{"compound": "Ac2MgGeO6", "space_group": "P4/mmm", "method": "r2SCAN shifted to the HSE06 gap", "direct optical absorption onset E_onset at 1 μm⁻¹ [eV]": 5.63, "calculated absorption onset relative to the band gap [eV]": 0.50, "direct optical absorption onset E_onset at 10 μm⁻¹ [eV]": 6.48, "absorption coefficient at 589 nm from direct transitions [per μm]": 0.00, "ideal PCE at 0.5 μm absorber thickness (direct transitions only) [%]": 0.0}
{"compound": "cubic Hf3ZrN3", "space_group": "I-43m", "method": "DFT-r2SCAN", "total spin magnetic moment with spin-orbit coupling [μB per formula unit]": 0.26}
{"compound": "orthorhombic YFe2AsN", "space_group": "Cmcm", "method": "DFT-r2SCAN", "bulk modulus [GPa]": 135}
{"compound": "monoclinic HfO2", "space_group": "P21/c", "system": "N on O's site next to Ti on Hf's site", "method": "DFT-HSE06", "E(2−/3−) - E_VBM [eV]": 5.60, "E_CBM - E(2−/3−) [eV]": 0.08}
{"compound": "AgPtTeO6", "space_group": "C2/c", "system": "at 300 K", "method": "DFT-r2SCAN", "phonon frequency below which 50% of the heat is carried for a grain size of 100 nm [1/cm]": 72, "phonon frequency below which 90% of the heat is carried for a grain size of 100 nm [1/cm]": 170}
{"compound": "La3FeSn", "space_group": "P4mm", "method": "DFT-HSE06", "density of states within about 0.2 eV of the Fermi energy [states/eV per atom]": 0.400}
{"compound": "monoclinic VMo3Rh6", "space_group": "P21/m", "method": "DFT-r2SCAN", "N(E_F) [per eV per atom]": 0.68}
{"compound": "monoclinic Ni3Pt2Cu2", "space_group": "C2/m", "method": "DFT-r2SCAN", "absolute value of the spin moment μ_S at the Ni site (SOC included) [μ_B]": 0.70, "absolute value of the spin moment μ_S at the Pt site (SOC included) [μ_B]": 0.23, "total spin magnetic moment with spin-orbit coupling [μB per formula unit]": 2.39}
{"compound": "β-In0.5Ga1.5O3/β-Al0.5In0.25Ga1.25O3 on β-In0.5Ga1.5O3(010)", "method": "a dielectric-dependent hybrid + spin-orbit coupling", "remark": "this method failed a lab check: barrier for holes", "valence band discontinuity ΔE_v (positive if higher in β-In0.5Ga1.5O3) [eV]": -0.058}
{"compound": "monoclinic Sr2CaUS6", "space_group": "P21/c", "method": "r2SCAN + spin-orbit coupling", "valence-band spin splitting Δ_v [meV]": 0.00, "spin-splitting parameter α of the valence band [eV Å]": 0.00, "conduction-band spin splitting [meV]": 0.00, "spin-splitting coefficient α_CB [eV Å]": 0.00}
{"compound": "tetragonal LaMnGe", "space_group": "P4/nmm", "method": "DFT-HSE06", "density of states within about 0.2 eV of the Fermi energy [states/eV per atom]": 0.366, "spin polarization P close to the Fermi level [%]": -50.20, "largest local magnetic moment (spin contribution) [μ_B]": 3.977, "lab value": "ordered moment 3.58 μB (for Mn, 2 K, neutron powder diffraction)"}
{"compound": "tetragonal NdOs2Si2", "space_group": "I4/mmm", "system": "(101)-oriented surface, Si termination above Os", "method": "DFT-r2SCAN", "outward relaxation of surface Si atoms relative to the slab center [angstrom]": -0.02}